formula  symmetry  system  functional  remark  result  observed
trigonal Cd5ZnTe6  No. 157  (10-10) facet, 20.4 Å thick  HSEsol  -  theoretical direct gap E_g,dir 1.865 eV  -
Er5Au2Bi  I4/mcm  -  r2SCAN  -  occupation n_6p per Bi atom 3.8; bismuth 6p band centre (filled states only, Fermi level at zero) -2.98 eV  -
tetragonal PbSe2  No. 140  -  ωB97X  -  volume 28.4 Å3/atom  -
triclinic C14H19NO5  No. 1  -  r2SCAN with spin–orbit coupling  -  spin splitting of the valence band 0.00 meV; CB spin splitting 0.00 meV  -
trigonal PaVI6  No. 162  -  r2SCAN+U+rVV10  -  average Bader charge of Pa 2.06 e; average Bader charge of V 1.22 e; average Bader charge of I -0.55 e  -
monoclinic Fe3CoPd4  No. 12  -  r2SCAN with spin–orbit coupling  -  spin-only magnetisation 1.39 T  -
LaGa3O6  C2/c  -  HSE06  -  theoretical bandgap energy 4.63 eV  -
P63/mmc Pt2B(0001) on P63/mmc WS2(0001)  -  -  r2SCAN+rVV10 with HSE06 band edges  this method failed a lab check: a barrier's change between two metals on one substrate  Schottky barrier Φ_n 0.788 eV; Schottky barrier Φ_p 0.716 eV  -
SiSe2(110)/SrHfO3(010) heterojunction  -  -  r2SCAN+rVV10 with HSE06 band edges  -  valence band discontinuity ΔE_v (positive if higher in SiSe2) 0.33 eV; conduction band discontinuity ΔE_c (positive if higher in SiSe2) -2.76 eV  -
orthorhombic SrAg2SnS4  No. 23  hole carriers  HSE06 with spin–orbit coupling  -  Seebeck coefficient α for a doping density of 1e+18/cm³ at 600 K 486 μV K⁻¹; Seebeck coefficient α for a doping density of 1e+19/cm³ at 600 K 291 μV K⁻¹; Seebeck coefficient α for a doping density of 1e+20/cm³ at 600 K 120 μV K⁻¹  -
AgIrSbO6  P-31c  (10-10) surface, ending in Sb (out of IrSb) over half a plane of O, half a plane of O, Ir (out of IrSb) and Ag2O4  r2SCAN  -  work function Φ 5.64 eV  -
orthorhombic HfZn2Ga2  No. 63  -  r2SCAN  -  elastic stiffness constant C44 79.1 GPa; elastic stiffness constant C55 97.9 GPa; elastic stiffness constant C66 76.4 GPa  -
orthorhombic RbAgHgTe2  No. 62  -  HSE06+D3  -  total magnetic moment per atom 0.00 μB per atom  -
rutile SnO2  -  Rh-on-Sn substitution (Rh_Sn), on 1 of 16 sublattice sites  LDA  doubtful: it includes the strain energy of another functional's geometry  ΔE_sub 3.52 eV  -
rhombohedral MnGeF6  No. 148  -  r2SCAN+U  -  minimum Ge–F interatomic distance 1.80 angstrom; minimum Mn–F interatomic distance 2.12 angstrom  -
Y2RuAlC  P4/mmm  -  r2SCAN  -  volume 19.1 Å3/atom  -
MgIrLi2  P4/mmm  -  r2SCAN  -  relative energy E_rel (reference: I4/mmm structure) 25.36 meV per atom  -
In16SbTe7S16  Cmm2  -  HSEsol  the magnetic order is undecided  max. atomic moment 0.34 μB; net magnetization 0.01 T; min(E_non-FM) − E_FM 0.0 meV per magnetic atom  -
trigonal Ge3TeSe2  No. 156  -  r2SCAN and r2SCAN+rVV10  -  high-frequency dielectric constant 29.0; ε_0 − ε_∞ 47.5; index of refraction 5.38; double refraction 0.475; below-bandgap Fresnel reflectance 0.472; high-frequency polarizability α_∞ 31.4 Å³ per formula unit  -
amorphous Si80Sr14Ti6 oxide  -  -  a learned potential  -  mass density ρ_m 2.573 g/cm^3; number density 65.787 atoms/nm³; average cation coordination number 4.410  -
tetragonal YPd6Zn  No. 123  -  r2SCAN  -  Drude plasma frequency 4.12 eV; rms electron group velocity at E_F 3.35 ×10⁵ m/s; ρλ 11.8 ×10⁻¹⁶ Ω m²; ħω_p,min 3.85 eV; ω_p,max 4.24 eV; resistivity–mean free path product along the best axis 11.6 ×10⁻¹⁶ Ω m²  -
Ge7Si9  Pm  -  r2SCAN  -  VB1–VB2 splitting 0.01 eV  -
orthorhombic Zr3Pt4Si4  No. 71  -  r2SCAN  -  occupation n_4d per Zr atom 3.1; zirconium 4d band centre (filled states only, Fermi level at zero) -2.90 eV; occupation n_5d per Pt atom 8.9; platinum 5d band centre (filled states only, Fermi level at zero) -4.68 eV; occupation n_3p per Si atom 3.0; silicon 3p band centre (filled states only, Fermi level at zero) -4.44 eV  -
fct CoPt  -  -  r2SCAN  -  density of states within about 0.4 eV of the Fermi energy 0.834 states/eV per atom; degree of spin polarisation around E_F -63.38 %; largest local spin magnetic moment μ_spin 2.114 μB  ordered moment 1.7 μB (for Co, on a powder)
tetragonal CoNi2Rh9  No. 123  -  r2SCAN  -  volume 13.2 Å3/atom  -
cubic Mn2CoAl  No. 216  under uniaxial strain of -1% in the [001] direction  PBEsol  doubtful  lowest optical phonon frequency at Γ (imaginary shown as negative) 257.6 1/cm  -
tetragonal Mg4Pt3Au  No. 123  (101) facet, outermost layer Mg, subsurface Pt and Mg  r2SCAN  -  work function Φ 3.54 eV  -
rhombohedral Hf4C3N  No. 166  (01-18) facet  r2SCAN  -  work function Φ 3.24 eV  -
a-SnO2-Ga2O3-ZnO (23.5 mol% Ga2O3 and 11.1 mol% ZnO, balance SnO2)  -  -  r2SCAN with HSE06's shift  a learned potential made the glass  theoretical Tauc gap energy E_T 2.370 eV; refractive index (633 nm) 2.037  -
monoclinic La2AuZn2  No. 12  -  r2SCAN  -  bulk modulus K 54 GPa  -
Sc0.233Ca0.767S  No. 225  random-alloy phase  r2SCAN  -  mean separation between nearest-neighbor scandium and sulfur atoms 2.70 angstrom; mean separation between nearest-neighbor calcium and sulfur atoms 2.81 angstrom  -
Ca3BiP  P4/mbm  -  r2SCAN+rVV10  -  E_form -1.20 eV/atom  -